{"compound": "−3%-strained Si-face 3C-SiC(111) terminated with H, OLi and SH in a 1:1:1 ratio", "method": "DFT (PBEsol)", "remark": "counted from the hydrogen-terminated face", "added surface stress [N/m]": -0.488}
{"compound": "Zr3HfN4", "space_group": "Cmmm", "method": "PET-OMat-S (machine-learned potential)", "volume [Å³/atom]": 12.0}
{"compound": "ThGeTe4", "space_group": "Cmc21", "method": "HSE06+D3", "volume [Å³/atom]": 30.8}
{"compound": "CaTa2O6 (calcium tantalum oxide)", "space_group": "#162", "method": "HSE06@PBE", "calculated band gap [eV]": 6.05, "observed": "CaTa2O6 (phase not stated): band gap = 4.0 eV"}
{"compound": "CaAg4Zn8 intermetallic", "space_group": "#139", "method": "a learned potential, quasi-harmonic to first order, on a structure that the potential relaxed and DFT didn't", "mean linear thermal expansion at 300 K by a learned potential [10⁻⁶/K]": 22.1, "mean Grüneisen parameter at 300 K by a learned potential": 2.18, "thermal pressure coefficient at 300 K by a learned potential [MPa/K]": 5.30, "thermal expansion along a at 300 K by a learned potential [10⁻⁶/K]": 20.3, "thermal expansion along b at 300 K by a learned potential [10⁻⁶/K]": 20.3, "thermal expansion along c at 300 K by a learned potential [10⁻⁶/K]": 25.7}
{"compound": "Na3AsS3", "space_group": "#161", "method": "r2SCAN meta-GGA", "largest coupling of a longitudinal thickness vibration [%]": 15.5, "largest longitudinal piezoelectric strain coefficient [pC/N]": 33.1, "largest longitudinal piezoelectric stress coefficient [C/m²]": 0.70, "largest transverse coefficient e31,f of a clamped film [C/m²]": 0.27, "largest longitudinal piezoelectric voltage coefficient [mV m/N]": 264.6, "largest harvesting figure e31,f²/ε [GPa]": 0.6}
{"compound": "LaNi2Sb2", "space_group": "P4/nmm", "method": "DFT (PBEsol)", "formation energy [eV/atom]": -0.73}
{"compound": "Mg4GeTe5", "space_group": "#82", "method": "r²SCAN+rVV10", "net magnetic moment [μB/atom]": 0.00}
{"compound": "Ba2PdSi2O7", "space_group": "#113", "method": "r2SCAN meta-GGA", "density [g/cm³]": 4.80, "energy above competing phases [meV/atom]": 116, "cohesive energy [eV/atom]": 5.80}
{"compound": "cubic BAs", "system": "under an applied pressure of 6 GPa", "method": "PET-OMat-S (machine-learned potential)", "mean lattice thermal conductivity at 300 K [W/(m K)]": 1099, "mean lattice thermal conductivity at 300 K with a single isotope of each element [W/(m K)]": 1239, "observed": "BAs (F-43m) at ambient pressure: thermal conductivity = 1200 W/(m K) (300 K)"}
{"compound": "GaAlF4", "space_group": "P4/mmm", "method": "r²SCAN+rVV10", "net magnetic moment [μB/atom]": 0.00}
{"compound": "alpha-Sn", "system": "+1% biaxial strain parallel to (001)", "method": "DFT (PBEsol)", "bulk modulus [GPa]": 40, "observed": "unstrained Sn (diamond cubic (alpha), Fd-3m): bulk modulus = 43 GPa"}
{"compound": "TlFeS2 (thallium iron sulfide)", "space_group": "#9", "method": "r2SCAN meta-GGA", "density [g/cm³]": 5.44, "cohesive energy [eV/atom]": 3.72, "observed": "TlFeS2 (raguinite): density = 6.4 g/cm³"}
{"compound": "Y2Re2I (yttrium rhenium iodide)", "space_group": "#194", "method": "r²SCAN+rVV10", "density [g/cm³]": 8.66, "cohesive energy [eV/atom]": 5.77, "states at Fermi level [per eV per atom]": 0.345}
{"compound": "LiP (lithium phosphide)", "space_group": "#14", "method": "r2SCAN meta-GGA", "density [g/cm³]": 2.01, "energy above competing phases [meV/atom]": -8, "cohesive energy [eV/atom]": 3.09, "observed": "density = 2.022 g/cm³ (LiAs type, single crystal, X-ray density, X-ray diffraction)"}
{"compound": "KTlSn2O3 (potassium thallium tin oxide)", "space_group": "#8", "method": "r2SCAN meta-GGA", "calculated band gap [eV]": 1.31}
{"compound": "BaGe2 (barium germanide)", "space_group": "#131", "method": "r2SCAN meta-GGA", "density [g/cm³]": 5.51, "cohesive energy [eV/atom]": 3.82, "states at Fermi level [per eV per atom]": 0.326, "observed": "BaGe2 (orthorhombic BaSi2 type, Pnma): density = 5.14 g/cm³"}
{"compound": "Sc2SeTe2", "space_group": "#160", "system": "sheet, 2-layer", "method": "PET-OMAD-S+D3(BJ) (machine-learned potential)", "cleavage energy [J/m2]": 0.66}
{"compound": "ordered Na1.5Li2.5SiO4", "space_group": "#9", "method": "r²SCAN, of the electrons alone, at long wavelengths", "refractive index": 1.570, "birefringence": 0.006}
{"compound": "beta-NiZn", "space_group": "#221", "system": "fixed NiAl cell", "method": "revPBE+SOC", "net magnetic moment [μB/atom]": 0.00}
{"compound": "LiThB", "space_group": "P-62m", "method": "DFT (PBE)", "formation energy [eV/atom]": 0.06}
{"compound": "SrMg2P2 (strontium magnesium phosphide)", "space_group": "#164", "method": "DD-r²SCANH with spin-orbit coupling", "calculated band gap [eV]": 2.48}
{"compound": "ordered ZnTe0.5Se0.5", "space_group": "#115", "method": "PBEsol+D3(BJ)", "energy of mixing from ZnSe and ZnTe in the F-43m structure [meV/atom]": 19.87}
{"compound": "Nb2W", "space_group": "I4/mmm", "method": "linear response in PBEsol", "electron-phonon coupling λ": 0.56}
{"compound": "Cd3GaSb3 (cadmium gallium antimonide)", "space_group": "#14", "method": "r²SCAN+rVV10", "volume [Å³/atom]": 29.0}
{"compound": "Pb2MgMoO6 (lead magnesium molybdenum oxide)", "space_group": "#31", "method": "HSE06 hybrid DFT", "calculated least direct gap [eV]": 2.65}
{"compound": "NbAs2", "space_group": "C2/m", "method": "DFT (PBEsol)", "bulk modulus [GPa]": 139}
{"compound": "Li8Se3S", "space_group": "Pm-3m", "method": "DFT (PBE)", "volume [Å³/atom]": 17.5}
{"compound": "Cs2MnVBr6 (cesium manganese vanadium bromide)", "space_group": "#225", "method": "DFT (PBE)", "net magnetic moment [μB/atom]": 0.00}
{"compound": "Rb2CoFeO4 (rubidium cobalt iron oxide)", "space_group": "#7", "system": "transition: Curie", "method": "r²SCAN+U fit to orders, Monte Carlo", "Curie temperature by the fit to orders [K]": 791}
{"compound": "Pr2MgO4 (praseodymium magnesium oxide)", "space_group": "#64", "method": "DFT (PBEsol)", "density [g/cm³]": 6.63}
{"compound": "BaCo2(PO4)2·H2O", "space_group": "C2", "method": "r2SCAN meta-GGA", "density [g/cm³]": 4.11, "energy above competing phases [meV/atom]": 10, "cohesive energy [eV/atom]": 5.12}